Task: estimate the DFT-r2SCAN result for AgCuHg2F8 in P-1.
Answer: density of states effective mass for electrons 2.2 m_0, effective conduction band density of states (300 K) 8.1e+19 cm^-3, splitting between the lowest CB and the next like-spin CB 2.85 eV, ΔE from CBM to opposite-spin CBM 0.98 eV, hole mass 7.3 m_0 and density-of-states mass m_d* for holes 7.0 m_0

Q: What does DFT-PBEsol give for Hf2IrPtCu2Al2 in P-4m2?
A: The softest optical mode frequency at q = 0 (negative if unstable) is 32.57 cm-1, the phonon-limited in-plane resistivity ρ_ab at room temperature is 94.78 uOhm cm, the c-axis electron-phonon resistivity at room temperature is 95.19 uOhm cm, the λ_ep is 1.156 and the mean free path l_e of conduction electrons at room temperature is 1.826 nm.

Q: What does r2SCAN+rVV10 give for PdN4H12I8 in P21/m?
A: The E above hull is 58 meV/atom, the cohesive energy is 2.87 eV per atom, the ρ is 4.01 g/cm^3 and the DFT+SOC formation energy is -0.340 eV per atom.

Task: estimate the an estimate of Ce³⁺'s light (PBEsol ΔSCF and a learned potential's force constants, scaled to measurement) result for Sr2CaAlO4F in Ima2.
Answer: estimated Ce³⁺ 5d→4f emission energy 2.98 eV

Task: estimate the DFT-PBEsol result for the (1 0 0) face of MnAuAg in I4mm (8.3 Å thick layer).
Answer: WF 4.29 eV

Q: What does r2SCAN+U give for MgMn4O8 in P-1?
A: The ρ is 4.28 g/cm^3 and the energy above the convex hull of competing phases is 53 meV/atom.

Task: estimate the r2SCAN+rVV10 result for a tetragonal Ni2B(110)/rhombohedral Al2O3(0001) stack.
Answer: shortest interatomic distance across the interface 2.13 Å and interfacial dipole energy 0.517 eV

Q: What does r2SCAN, with independent particles give for NbCoAs in Pnma?
A: The film extinction coefficient at 365 nm is 2.69 and the index of refraction of the film at 365 nm is 2.83.

Task: estimate the r2SCAN+rVV10 result for RbNaGa2Br8 in R-3.
Answer: density of states effective mass for electrons 0.48 m_0, effective conduction band density of states (300 K) 8.3e+18 cm^-3, splitting between the lowest and second-lowest conduction bands 0.51 eV, hole mass 8.0 m_0, density-of-states mass m_d* for holes 14 m_0 and hole effective density of states (Nv) at room temperature 1.2e+21 cm^-3

Q: What does r2SCAN+rVV10 give for Ca2ZnSbAs in P21/m (evaluated at temperature T = 300 K)?
A: The frequency below which phonons contribute 50% of κ_L in 100 nm grains is 50 cm-1 and the frequency below which phonons contribute 90% of κ_L in 100 nm grains is 121 cm-1.

Q: What does HSE06+BSE give for CsLiSnCl6 in P312?
A: The E_b^exc of the direct-exciton ground state is 2.241 eV and the energy of the lowest optically active exciton is 2.857 eV.

Task: estimate the DFT-r2SCAN result for Ta4VW5 in P4/mmm.
Answer: electronic density of states N(E_F) with SO coupling 0.79 per eV per atom and E_coh (SOC) 7.34 eV per atom